Computed values

When TaZr₃C₄ (space group Pm3̄m) is calculated with DFT-r2SCAN, the electric field gradient V_zz at Zr is -2.02 ×10²¹ V/m², the (V_xx − V_yy)/V_zz at the Zr site is 0.00, the magnitude of e²qQ/h at the Zr site is 8.58 MHz, the highest-frequency Zr NQR line is 2.57 MHz and the electric field gradient V_zz at Ta is 0.00 ×10²¹ V/m².

When N substituting for S (site 1 of 8) in Hf2ZrNbS8 (space group P3m1) (1 in 24) is calculated with DFT-r2SCAN (remark: doubtful: it includes the strain energy of another functional's geometry), the substitution energy is 1.69 eV.

We ran r2SCAN+rVV10 on Sc₃Te₄ (space group R3m) and found that its reflectance (λ = 450 nm) is 38 %, its reflectance (λ = 550 nm) is 37 %, its reflectance (λ = 633 nm) is 34 % and its reflectance (λ = 650 nm) is 34 %.

When Mo₃Ag₂Te₃O₁₆ (space group C2) is calculated with DFT-r2SCAN, the crystallographic density D_x is 5.54 g/cm³.

We ran DFT-r2SCAN on Sc3BiN (space group Pm-3m) and found that its crystallographic density D_x is 6.575 g/cm³, its average nearest-neighbor distance is 2.430 Å, its unit-cell parameter a is 4.488 Å and its mean bond length between the Bi site and its 12 nearest neighbours is 3.173 Å.

We ran DFT-r2SCAN on MnP-type RhAs and found that its average volume per atom is 15.6 Å^3/atom. When RhAs (Pnma) is measured, the volume is 15.09 Å³/atom (diffraction).

We ran r2SCAN+rVV10 with HSE06 band edges on the P_In defect in In₂Ba₃P₄ (space group C2/c) (at the allowed chemical potentials that minimize its formation energy) and found that its formation energy with the Fermi level at midgap is 1.08 eV.

We ran DFT-r2SCAN on IrNbW₂ (space group Ama2) and found that its crystallographic density D_x is 16.94 g/cm³, its average nearest-neighbor distance is 2.587 Å, its unit-cell parameter a is 5.045 Å, its cell length b is 7.146 Å, its cell parameter along the c axis is 7.101 Å and its mean bond length between the W site and its 14 nearest neighbours is 2.927 Å.

We ran HSE03 on AlGa₂P₂As (space group P3̄m1) (at 6 gigapascals) and found that its average DOS within approximately ±0.2 eV of the Fermi level is 0.287 states/eV per atom.

We ran r2SCAN+rVV10 on Pb and Te on each other's sites in rocksalt PbTe (charge: 0) and found that its E_f (close antisite pair) is 2.87 eV.

When vacancy-mediated lanthanum self-diffusion in CrLaOS₂ (space group Pnma) (ion charge: 3, path: the easiest) is calculated with HSE06 on a learned potential's paths, the E_m is 1.24 eV.

When BaAg2RuBr8 (space group P-1) is calculated with r2SCAN+rVV10, the conduction-band effective mass at 3° from [110] is 4.5 m_0, the conduction-band effective mass at 2° from [11̄0] is 14 m_0 and the conduction-band effective mass normal to the (001) plane is 19 m_0.

When Ta₄Si (space group P1̄) is calculated with DFT-r2SCAN, the average volume per atom is 17.2 Å^3/atom.

When TaVO4 (space group I41md) is calculated with r2SCAN+U, the spontaneous magnetization is 0.35 T.

When KYbP₂O₇·2H₂O (space group P2₁/c) is calculated with DFT-r2SCAN, the net magnetic moment μ is 0.06 μB per atom.

We ran DFT-r2SCAN on the double perovskite YSr₂SbO₆(0 0 1) surface and found that its surface energy γ is 1.23 J/m^2.

We ran DFT-HSE06 on Cu₃AsTe₄ (space group Pmn2₁) and found that its calculated bandgap is 0.00 eV.

We ran r2SCAN+rVV10 with HSE06 band edges on V on Ge's site in GeSiS3 (space group P21/c) (remark: further charges may be stable) and found that its FWHM at room temperature of the luminescence from electron capture by a centre of charge +1 is 0.40 eV.

When BaCr2Nb2O11 (space group C2) is calculated with r2SCAN+U, the formation energy relative to the convex hull is 96 meV per atom and the crystallographic density D_x is 4.06 g/cm³.

We ran DFT-PBEsol on the C_N defect in RuCaBN (space group P4/nmm) (sublattice concentration 1/8) and found that its substitution energy is 3.61 eV.

When the B_Si defect in amorphous HfSiO₄ is calculated with DFT-HSE06 (remark: this method missed its lab check; a learned potential made the glass), the standard deviation of the vertical 0 → -1 trap level above the valence band edge, taken over sites is 0.47 eV.

We ran DFT-r2SCAN on Hf₂Se₃ (space group Cc) and found that its C11 is 136 GPa, its C12 is 41.9 GPa, its C13 is 52.7 GPa, its C22 is 130 GPa, its C23 is 50.1 GPa and its C33 is 117 GPa.

When AlPtCaBa (space group R3m) is calculated with r2SCAN+rVV10 (remark: metallic, and in good metals electrons carry most of the heat), the Wiedemann–Franz estimate of the electron thermal conductivity in r2SCAN at room temperature is 9.6 W/mK, the ratio of bulk modulus to shear modulus is 4.85, the v_l is 2.53 km/s, the speed of sound (transverse waves) is 1.02 km/s, the Debye sound velocity v_D is 1.15 km/s, the Θ_D is 107 K and the theoretical minimum κ_L is 0.25 W/mK.

We ran r2SCAN shifted to the HSE06 gap on Er₂PbS₄ (space group Pnma) and found that its long-wavelength refractive index is 2.62, its optical permittivity ε_opt is 6.87, its refractive index at 589 nm is 2.80, its long-wavelength birefringence is 0.024, its birefringence at 589 nm is 0.022 and its Abbe value is 12.

We ran r2SCAN+rVV10 with HSE06 band edges on the La_K defect in LaKS₂ (space group R3̄m) (remark: further charges may be stable) and found that its trap level E_t − E_v (+1/+2) is 3.07 eV, its trap depth E_c − E_t (+1/+2) is 0.42 eV and its trap level E_t − E_v (0/+1) is 3.34 eV.

When VNb₂O₃ (space group P4/mmm) is calculated with DFT-r2SCAN, the max. atomic moment is 1.30 Bohr magnetons, the spontaneous magnetization is 0.00 T, the spin polarization ratio at the Fermi energy (absolute value) is 0.00 % and the energy of the lowest non-ferromagnetic order relative to the ferromagnetic state is -91 meV per magnetic atom.

We ran DFT-r2SCAN on Al₆N₃P₂As (space group Pmm2) and found that its crystallographic density D_x is 3.800 g/cm³, its average nearest-neighbor distance is 2.133 Å, its unit-cell parameter a is 3.066 Å, its cell length b is 4.742 Å, its cell parameter along the c axis is 10.24 Å and its average distance from the Al site to its first coordination shell is 2.191 Å.

We ran r2SCAN+rVV10 on SnNSe (space group P2₁/c) and found that its C11 is 14.4 GPa, its C12 is -0.7 GPa, its C13 is 2.2 GPa, its C22 is 46.4 GPa, its C23 is 23.5 GPa and its C33 is 45.9 GPa.

When NbYO₄ (space group Cmc2₁) is calculated with DFT-PBEsol, the electron effective mass m* is 1.48 m_0.

When SrNi(CN)₄·5H₂O (space group C2/m) is calculated with r2SCAN+rVV10, the modulus of rigidity is 7.3 GPa, the modulus of elasticity is 20.1 GPa, the Poisson's ratio (μ) is 0.37, the crystallographic density D_x is 2.13 g/cm³, the bulk modulus is 19.2 GPa and the universal anisotropy is 23.

We ran DFT-r2SCAN on C23H14O3 (space group P-1) and found that its r2SCAN-calculated gap in the absence of spin-orbit effects is 2.24 eV.

When double perovskite CaSr₂TeO₆ is calculated with DFT-r2SCAN, the specific heat c_v at 298 K is 0.449 J/g·K.